crystal  space group  case  method  remark  result  measured
AsHfTe  Immm, No. 71  temperature: 300  HSE  -  proportion of heat-carrying phonon scattering due to 4-phonon interactions at 300 K (Peierls-Boltzmann equation, HSE06 hybrid functional) 5.9 %; Λ at κ_cum/κL = 0.5 (HSE06 phonon BTE, 300 K) 44.3 nm  -
LiTlS  P3m1  -  GGA-PBEsol  -  Debye characteristic temperature from elastic data 132.5 K  -
Ba₂Mn₃O₂Sb₂  I4/mmm, No. 139  -  r²SCAN  -  DOS(EF) (with SOC) 0.16 per eV per atom  -
Au₂F₈Pt  P2₁/c, No. 14  -  r²SCAN  -  effective mass of holes at 4° to the bc-plane normal 4.8 mₑ; hole eff. mass (4° from c) 6.6 mₑ; hole effective mass along b 13 mₑ  -
Ag₅Mg₄  Immm, No. 71  -  r²SCAN  -  Ag 4d orbital occupancy per atom 9.9; mean energy of the filled silver 4d states measured from the Fermi level -5.15 eV  -
As₃Ge₃Rb  Pnma, No. 62  missing As atom, Wyck. 4c, x/a = 0.12, y/b = 0.25, z/c = 0.42  r²SCAN+rVV10 with HSE06 band edges  further charges may be stable  ZPL (e⁻ capture at q = +1) 0.73 eV; Franck–Condon relaxation energy on electron trapping by the +1 charge state 0.28 eV; average phonon energy ⟨ħω⟩ for electron trapping at a defect of charge +1 12 meV; Huang–Rhys factor (lower bound) for electron capture in the +1 charge state 24.0; classical barrier for electron capture by multiphonon emission at a center of charge +1 0.19 eV; vertical emission energy for radiative electron capture by the +1 state 0.46 eV  -
AlCu₂InSSe₃  P1, No. 1  -  ensemble Monte Carlo (on r²SCAN's valleys corrected by HSE06)  -  electron velocity roll-off from the peak field Ep to 2E_p 25 %; peak drift velocity vp of electrons 1.73 10⁷ cm/s; E-field to attain 90% of max. electron velocity 17 kV/cm; Monte Carlo electron mobility along the field 1200 cm²/(V s); electric field at peak electron drift velocity 24 kV/cm; electron ⟨E⟩ at 100 kV/cm 0.677 eV  -
xenotime O₄PY  I4₁/amd, No. 141  C on the O site  HSE  further charges may be stable  transition level (+2/+4) above Ev 1.43 eV; transition level (+2/+4) below Ec 6.40 eV; transition level (0/+2) above Ev 2.21 eV; transition level (0/+2) below Ec 5.61 eV; acceptor level (-1/0) above Ev 4.14 eV; acceptor level (-1/0) below Ec 3.69 eV  -
AgZn4  Immm  -  r²SCAN  -  V/N 14.8 Å3/atom  -
AlGe₂In₃La₃  P6̄2m, No. 189  -  r²SCAN  -  real part ε1 of the complex permittivity for 633 nm light 3.4; ε″(633 nm) 21  -
AgIn₂Mg₄Sr  R3̄m, No. 166  -  r²SCAN  -  R at λ = 450 nm 77 %; R at λ = 550 nm 74 %; R at λ = 633 nm 70 %; R at λ = 650 nm 70 %  -
Nb₃NiS₆  P6₃22, No. 182  -  r²SCAN  -  V/N 17.4 Å3/atom  volume 17.12 Å³/atom (diffraction)
GeO₅Sr₃  P4̄3m, No. 215  -  HSE  -  calculated direct gap Eg^dir 3.84 eV; calculated energy gap including spin-orbit interaction 3.84 eV  -
As₂Ge₃Te₆  R3m, No. 160  p-type conduction  r²SCAN + spin-orbit coupling  The undoped crystal's own electrons and holes change the coefficient by 10 μV/K or more up to 10²⁰ per cm³ at 300 K, up to 10²⁰ at 600 K and up to 10²⁰ at 900 K, and the second set's often at heavier doping and lower temperature too. Those values hang on the overlap, and on giving electrons and holes the same relaxation time. r2SCAN can close a real gap. HSE06 gives these bands no gap  absolute Seebeck coefficient S(T = 600 K) at doping level N = 1e+18 cm⁻³ 36 μV/K; absolute Seebeck coefficient S(T = 600 K) at doping level N = 1e+19 cm⁻³ 38 μV/K; absolute Seebeck coefficient S(T = 600 K) at doping level N = 1e+20 cm⁻³ 46 μV/K  -
V3Ni2Rh3  Immm  -  r²SCAN  -  mean Bader basin volume V_Bader of V 9.5 Å^3; mean Bader basin volume V_Bader of Ni 11.8 Å^3; mean Bader basin volume V_Bader of Rh 16.6 Å^3  -
BaSeF6  R-3m  -  r²SCAN + spin-orbit coupling  -  valence-band spin splitting 0.00 meV; spin-splitting coefficient αVB 0.00 eV Å; CB spin splitting 0.00 meV; CB spin-splitting coefficient α 0.00 eV Å  -
α-GeS  -  N on the S site, optimal growth conditions for forming the defect  r²SCAN+rVV10 with HSE06 band edges  -  formation energy at the VBM for charge state +1 2.62 eV; formation energy at the VBM for charge state 0 2.27 eV; formation energy at the VBM for charge state -1 2.53 eV  -
Sc3Ir3Ge2Si  P-62m  -  r²SCAN  -  E_f -1.13 eV per atom  -
B₆Mn₂Y  Immm, No. 71  -  SevenNet-l3i5 (machine-learned potential)  -  E_f -0.59 eV per atom  -
Br₅FRb₂Re  I4mm, No. 107  -  r²SCAN+rVV10  -  magnitude of ms(Re) with SOC 1.30 Bohr magnetons  -
P₃RhSi₃  P2₁, No. 4  mobile electrons  r²SCAN + spin-orbit coupling  -  maximum power factor divided by relaxation time at 300 K 18 ×10¹⁰ W/(m K² s); maximum power factor divided by relaxation time at 600 K 39 ×10¹⁰ W/(m K² s); maximum power factor divided by relaxation time at 900 K 51 ×10¹⁰ W/(m K² s)  -
LaPdGa  Pnma  -  r²SCAN  -  elastic modulus c11 110 GPa; elastic modulus c12 53.1 GPa; elastic modulus c13 71.2 GPa; elastic modulus c22 131 GPa; elastic modulus c23 83.2 GPa; elastic modulus c33 103 GPa  -
CrTaZr  Imma, No. 74  -  r²SCAN  -  modulus of rigidity 43.5 GPa; tensile modulus 117 GPa; Poisson's coefficient ν 0.34; volumetric mass density 9.77 g/cm³; hydrostatic bulk modulus 121 GPa; universal anisotropy index A^U 0.34  -
MgTe₄Zn₃  I4̄2m, No. 121  -  derived from AMSET without the carriers' screening of phonons (r²SCAN's bands fitted to HSE06's, with spin-orbit coupling), and from the phonons' Boltzmann equation (r²SCAN+rVV10)  -  p-type zT_max at 600 K with κ_lat extrapolated from 300 K 0.127  -